When CrZnF5 [C2/c] is calculated with DFT (r2SCAN), the formation energy is -2.84 eV atom⁻¹.

When Al2PN [R3m] is calculated with DFT (LDA), the frequency of the lowest Γ-point optical mode (negative values denote imaginary frequencies) is 79.28 cm⁻¹.

When Zn2NH2F3 [Cm] is calculated with r²SCAN+rVV10, the static relative permittivity is 6.2.

When RbRu2O6H [Cm] is calculated with a study of an altermagnet's splitting in HSE06 (with r²SCAN+rVV10's k-mesh correction), the mean altermagnetic spin-splitting energy calculated with the HSE06 hybrid functional is 0.102 eV.

We ran DFT (PBE) on Al3Zr [Pm-3m] (cell parameters taken from ZrIr3) and found that its DOS within ~0.2 eV of EF is 0.416 states/eV per atom, its average electron speed at the Fermi level is 7.465 10⁵ m/s, its G_VRH is 93.06 GPa, its polycrystalline Young's modulus (Hill) is 231.9 GPa, its elastic constant C11 is 252.9 GPa and its elastic constant C12 is 101.9 GPa. In experiments on unstrained Al3Zr (tetragonal, I4/mmm), the Young's modulus is 196 GPa.

We ran HSE06@PBE on Ga5InN6 [Cm] (+3% [001] uniaxial strain, lateral dimensions fixed) and found that its theoretical minimum direct band gap is 2.084 eV.

When LiPaP2 [I41/amd] is calculated with r²SCAN+rVV10, the formation energy is -1.00 eV atom⁻¹.

We ran PET-OMAD-S (machine-learned potential) on GaAl2PSb2 [P3m1] and found that its elastic constant C44 is 26.13 GPa, its Poisson's ratio νH in the Hill approximation is 0.280, its empirical-model Hv is 4.491 GPa, its polycrystalline longitudinal sound velocity is 4.772 km s⁻¹, its speed of sound (shear waves, polycrystal) is 2.636 km s⁻¹ and its θD from the mean sound velocity is 296.2 K.

When RbReO4 [R3m] is calculated with DFT (r2SCAN), the crystal density is 4.19 g/cm^3. Experiment gives RbReO4 (H0_4, I41/a) a density of 4.99 g/cm³.

When Ti6C3O4 [R-3m] is calculated with r²SCAN+rVV10, the current spin polarization P (majority minus minority) is 0.0 %, the √⟨v_F²⟩ is 3.70 10⁵ m/s, the smallest principal plasma frequency is 0.46 eV, the resistivity–mean free path product is 13.9 10⁻¹⁶ Ω m², the resistivity × electron MFP, best axis is 9.3 10⁻¹⁶ Ω m² and the resistivity × electron MFP, worst axis is 673.0 10⁻¹⁶ Ω m².

When Fe3Ge [I4/mmm] is calculated with DFT (r2SCAN), the cell volume per atom is 12.2 Å^3/atom. As measured, Fe3Ge (P63/mmc) has a volume of 12.21 Å³/atom (diffraction).

When MgZnW2O8 [P2] is calculated with DFT (PBE), the theoretical Eg is 3.09 eV.

We ran DFT (r2SCAN) on Sc2S3 [Fddd] (no spin) and found that its theoretical lowest direct bandgap is 1.41 eV. When Sc2S3 (Fddd) is measured, the band gap is 2.8 eV.

When Ni2GeSi [P21/m] is calculated with PW91, the DOS within ~0.2 eV of EF is 0.316 states/eV per atom.

We ran DFT (r2SCAN) on AuMgAgO4 [Imma] and found that its rigidity modulus is 26.3 GPa and its Young's modulus E is 70.8 GPa.

When PdK2As2 [Cmcm] is calculated with HSE06 with spin-orbit coupling, the theoretical Eg is 1.56 eV.

When BaB6 [Pm-3m] is calculated with DFT (PBE), the net magnetization is 0.00 μB per atom.

When NiNaGe [I-42m] is calculated with DFT (r2SCAN), the crystal density is 4.98 g/cm^3, the energy above the convex hull of competing phases is 103 meV atom⁻¹, the atomisation energy per atom is 3.34 eV atom⁻¹ and the DOS at EF is 0.47 per eV per atom.

We ran DFT (r2SCAN) on Ag5LaBa2S6 [C2/m] and found that its formation energy is -1.26 eV atom⁻¹.

We ran DFT (r2SCAN) on FeTiH4 [R-3m] and found that its max. atomic moment is 2.42 μ_B, its magnetic polarization J is 0.00 T, its unsigned degree of spin polarisation at EF is 0.0 % and its energy of the lowest non-ferromagnetic order relative to the ferromagnetic state is -73.1 meV per magnetic atom.

When SnSi11 [Cm] (pressurized to 2 GPa) is calculated with DFT (r2SCAN), the theoretical minimum direct band gap is 0.235 eV.

We ran DFT (PBEsol) on Pb3RhSr [P-6m2] and found that its formation energy is -0.21 eV atom⁻¹.

When the MoTiC2 (11-20) surface [R-3m] (d_slab = 6.1 Å) is calculated with DFT (r2SCAN), the surface energy γ is 3.08 J/m^2.

We ran DFT (PBEsol) on VTi2CN2 [I4mm] and found that its ρλ figure of merit for basal-plane transport is 6.303 10⁻¹⁶ Ω m², its ρλ along the c-axis is 17.15 10⁻¹⁶ Ω m², its Poisson's ratio νH in the Hill approximation is 0.221, its polycrystalline longitudinal sound velocity is 10.11 km s⁻¹, its speed of sound (shear waves, polycrystal) is 6.051 km s⁻¹ and its θD from the mean sound velocity is 951.9 K.